Calculated properties

TASK gives Mg3Zn3Se5Te (space group P3m1) a calculated band gap of 2.2 eV. HSE06 gives C₁₀H₁₀Cl₃MnN₂O (space group P1̄, No. 2) a calculated band gap of 2.6 eV. CAM-B3LYP gives Fe₂LiIO₆ (space group R3, No. 146) a calculated band gap of 6.2 eV. HSE06 gives CoZn₂MnSe₄ (space group P4̄2m, No. 111) a calculated band gap of 1.9 eV. HSE06 predicts that InTeSe (space group P2₁/c, No. 14) has a calculated band gap of 1.4 eV. HSE06 predicts that ordered Cd₀.₅Zn₀.₅Se₀.₅S₀.₅ (space group R3m, No. 160) has a calculated band gap of 1.6 eV. Experimentally, Cd0.5Zn0.5Se0.5S0.5 (wurtzite, P63mc) has a band gap of 2.45 eV (film, 300 K, optical transmission). optB88-vdW gives Sc2Zn3Si (space group Fmmm) a calculated band gap of 0.0 eV. r2SCAN+rVV10 gives C₁₂H₁₆N₆O₁₀ (space group P1̄, No. 2) a calculated band gap of 2.8 eV. HISS predicts that Ga₃U (space group Pm3̄m, No. 221) has a calculated band gap of 0.0 eV. When Ga3U (Pm-3m) is measured, the band gap is 0 eV (Cu3Au type, a metal, no gap). HSE06 gives alpha-MgSO₄ a calculated band gap of 7.8 eV. HSE06 predicts that Sr₂Pb₂Mg₂P₂BiSb (space group Cm, No. 8) (with the lattice vectors of Sr₂Ca₂Mg₂P₂BiSb) has a calculated band gap of 0.7 eV. r2SCAN predicts that Mg₂YSr (space group P4/mmm, No. 123) has a calculated band gap of 0.0 eV. HSE06+D3(BJ) gives SnIn₂MgO₆ (space group P3̄m1, No. 164) a calculated band gap of 1.4 eV. PBEsol gives HfSc3In4 (space group I4/mmm) a calculated band gap of 0.0 eV. HSE06 gives Cs2AuBr7 (space group I4/mmm) a calculated band gap of 1.9 eV. HSE06 gives TiKCs₂Br₆ (space group Immm, No. 71) a calculated band gap of 2.5 eV.